Simulation summary

MACE-MPA-0 (machine-learned potential) run on CsRbSc2O4 [P-6m2, No. 187] finished: lowest optical phonon at the zone centre (negative if imaginary) = 50.98 cm⁻¹
r²SCAN0 run on ferroelectric LiTaO3 [R3c] finished: formation energy = -2.98 eV/atom [experimental value: formation enthalpy = -1416 kJ/mol (rhombohedral, powder, 298 K, oxide melt solution calorimetry with thermochemical cycle)]
DFT (r2SCAN) run on YZnGe [P-6m2, No. 187] finished: volume = 20.2 Å³/atom
hybrid DFT (HSE06) run on MgZn4SSe4 [R3m], +1.5% biaxial strain in the (10-10) plane, other dimensions held finished: calculated smallest direct gap = 2.425 eV
DFT (r2SCAN) run on Mg2TiRh5B2 [P4/mbm, No. 127] finished: bulk modulus = 201 GPa
DFT (r2SCAN) run on ScRh2Cu [P4/mmm, No. 123] finished: field gradient Vzz (Sc) = -0.36 ×10²¹ V/m², field gradient's asymmetry (Sc) = 0.00, quadrupole coupling size (Sc) = 1.89 MHz, highest NQR line (Sc) = 0.406 MHz, field gradient Vzz (Rh) = -6.53 ×10²¹ V/m², field gradient's asymmetry (Rh) = 0.20
DFT (r2SCAN) run on InTaO4 [Cmmm, No. 65] (remark: without LO-TO splitting) finished: highest zone-center phonon = 812 cm-1 [experimental value: InTaO4 (P2/c): highest zone-centre phonon = 829 cm⁻¹ (powder, Raman scattering)]
DFT (r2SCAN) run on Os2As3P [Pm, No. 6] finished: calculated least direct gap with spin-orbit coupling = 1.00 eV
DFT (r2SCAN) run on NbMo3Mn8 [P3m1] finished: states at the Fermi level = 0.53 per eV per atom
DFT (LDA) run on Ta2AuAl [I4/mmm], (100) surface, 9.7 Å film finished: work function = 4.49 eV
perturbation theory (r²SCAN) run on GaAl3As4 [P-43m, No. 215] finished: electronic permittivity, as AMSET was given it = 9.0
DFT-PBEsol run on CoNi2 [C2/m, No. 12], -3% axial strain along [010] at fixed cross-section finished: magnetic moment = 0.95 μB/atom